First-principles data

[r2SCAN meta-GGA] aluminum monophosphide (space group P42/mnm, No. 136), biaxial ε∥ = +3%, (100) plane: lowest optical phonon at the zone centre (negative if imaginary) = 62.67 cm⁻¹, mean electronic relative permittivity = 7.239, long-wavelength refractive index (mean over directions) = 2.691 [experimental value: unstrained AlP (F-43m): refractive index = 2.95 (at the band-gap energy); unstrained AlP (sphalerite, F-43m): electronic permittivity = 7.5 (derived from refractive index measurements)]
[r2SCAN meta-GGA] GaAl2N3 (space group Imm2, No. 44), external pressure of 20 GPa: lowest optical phonon at the zone centre (negative if imaginary) = 219.6 cm⁻¹, mean electronic relative permittivity = 4.447, long-wavelength refractive index (mean over directions) = 2.109 [experimental value: GaAl2N3 (alloy, P63mc): refractive index = 2.176 (film, in the basal plane, prism coupling at 632.8 nm)]